1. Li2HgSiSeTe3 (space group P1): DFT-PBEsol average volume per atom 28.6 Å³/atom
2. zinc-blende GeSi (space group F-43m): evGW0 computed energy band gap 1.30 eV; vs experimental value: Si0.5Ge0.5 (alloy, amorphous): optical gap = 1.43 eV (film, hydrogenated a-Si,Ge:H, about 50 at.% Ge, magnetron sputtered, Tauc plot)
3. FexCo1−xSi (x = 0.75) (space group P2_13), chemically disordered alloy: DFT-r2SCAN energy of mixing 0.8 meV per atom, regular solution parameter Ω 0.008 eV per shared site, density 6.49 g/cc, excess volume over the linear Vegard interpolation between end members -0.2 %
4. Ta6CrRu (space group I4/mmm): DFT-r2SCAN avg. Bader vol. (Ta) 16.7 Å³, avg. Bader vol. (Cr) 13.2 Å³, avg. Bader vol. (Ru) 19.6 Å³
5. NpB2C (space group R-3m): HISS density of states within about 0.4 eV of the Fermi energy 0.174 states/eV per atom, DOS spin polarization near E_F 34.32 %, maximum local spin moment 3.230 μ_B; vs experimental value: ordered moment = 0.3 μB (for Np, 4 K, 237Np Mössbauer spectroscopy)
6. MgCdSi2P4 (space group I-4), at 600 K: DFT-r2SCAN phonon frequency below which 50% of the heat is carried 43 cm^-1, phonon frequency below which 90% of the heat is carried 165 cm^-1
7. Ce3NpO8 (space group R-3m): DFT-HSE06 computed energy band gap 1.91 eV
8. La3SiO (space group Pnma): DFT-r2SCAN formation enthalpy -1.54 eV per atom
9. NaAgI6 (space group P-1), +1.5% biaxial strain in the (001) plane: DFT-PBEsol harmonic average of the effective mass of holes over crystal directions 0.249 m_0, E_strain 0.698 meV per atom, avg. in-plane stress (+ = tension) 0.190 GPa
10. TbPdSb (space group P6_3/mmc): DFT-r2SCAN interband contribution to ε_2 at 3 eV 10, interband contribution to ε_2 at 5 eV 8.9
11. RbOCN (space group Ima2): DFT-r2SCAN formation enthalpy -1.08 eV per atom
12. HfZrFe7 (space group C2/m), 2 + 2 superlattice: DFT-PBEsol density 9.333 g/cc, average nearest-neighbour interatomic distance 2.492 Å, a 4.756 Å, cell length b 8.250 Å, c 12.08 Å, angle β between the conventional lattice vectors a and c 97.40 degrees
13. Y2Ni8P (space group Amm2): DFT-r2SCAN average volume per atom 13.6 Å³/atom
14. RhPdZn4 (space group C2/m): DFT-r2SCAN d_NN(Rh–Zn) 2.63 Å, d_NN(Pd–Zn) 2.66 Å
15. HfSn3S7Se (space group R3m), -1.6% biaxial strain in the (0001) plane: M06-2X computed energy band gap 3.92 eV
16. Sr4BiS2 (space group Cmcm): r²SCAN+rVV10 shifted to the HSE06 gap n (E ∥ a, λ = 589 nm) 2.80, refractive index along the b axis at 589 nm 2.55, refractive index n_c at 589 nm 2.58
17. Hf3Zr3CoAl2 (space group P-62m): DFT-r2SCAN d_NN(Hf–Co) 2.56 Å, d_NN(Zr–Al) 2.92 Å
18. AsOCl (space group P2_12_12_1): r²SCAN+rVV10 average volume per atom 20.4 Å³/atom
19. Rb2Cd2OSe2 (space group C2/m): DFT-r2SCAN static dielectric constant ε_0 10.6
20. β′-TaRu(111) contact to trigonal Rb2PtC2(10-10): r²SCAN+rVV10 with HSE06 band edges (remark: this method failed a lab check: a barrier's change between two metals on one substrate) Φ_Bn -0.07 eV, Φ_Bp 1.56 eV
21. AuAlSnS4 (space group I-4): DFT-HSE06 lowest zone-center optical phonon frequency (negative if imaginary) 20.76 cm^-1
22. film of PtSn on InGaAs2(001): r²SCAN with HSE06 band edges (remark: this method failed its lab check) Φ_Bn -0.10 eV, Φ_Bp 0.62 eV
23. Re3Se4Br (space group P2_1/c): DFT-r2SCAN electron effective mass 3.00 m_0
24. Ag2CuAsTe4 (space group I-4), +1% biaxial strain in the (110) plane: TM computed energy band gap 0.00 eV
25. Ba3PbBr8 (space group I4/mmm): r²SCAN+rVV10 energy above the convex hull 35 meV per atom, energy of cohesion 3.95 eV per atom, density 4.81 g/cc, spin-orbit-corrected formation energy per atom -2.118 eV per atom
26. Th2AmO6 (space group P-3m1): DFT-r2SCAN m_e* (∥ ab) 11 m_0
27. Sc3MnGa3Ge2 (space group P-62m): DFT-r2SCAN resistivity–mean free path product along the worst axis 36.6 ×10⁻¹⁶ Ω m²
28. Fe3Ni (space group R-3m): DFT-r2SCAN density 8.16 g/cc, E_hull (compound itself excluded from the hull) 20 meV per atom, energy of cohesion 4.71 eV per atom, DOS at the Fermi level 0.52 per eV per atom
29. Sc2Ni2Al (space group Immm): DFT-r2SCAN width of the hyperbolic region 0.00 eV, average interband ε₂ between 800 and 2500 nm 30
30. NdMgNi4H7 (space group F-43m): DFT-r2SCAN Drude plasma frequency 1.89 eV, square root of the mean-square Fermi velocity 1.81 ×10⁵ m/s, bulk resistivity × electron mean free path 26.4 ×10⁻¹⁶ Ω m²
31. α-MnC2O4·2H2O: DFT-HSE06 magnitude of the largest Mn magnetic moment within atomic spheres 4.29 μ_B
32. Cd2ZnSe2S (space group Imm2), temperature: 300: DFT-HSE06 κ_L along the highest-κ_L direction (BTE, HSE06, 300 K) 7.75 W/mK, average lattice thermal conductivity without isotope scattering at 300 K from the Boltzmann transport equation using HSE06 7.75 W/mK, relative contribution of four-phonon processes to the scattering of heat-carrying modes at 300 K, from the Boltzmann transport equation with HSE06 18.4 %, MFP below which phonons contribute 50% of κ_lat at 300 K (HSE06, BTE) 233.1 nm, κ_ph(300 K) along a from HSE06 Boltzmann transport calculations 7.72 W/mK, lattice thermal conductivity along the b axis at 300 K from the Boltzmann transport equation with HSE06 7.33 W/mK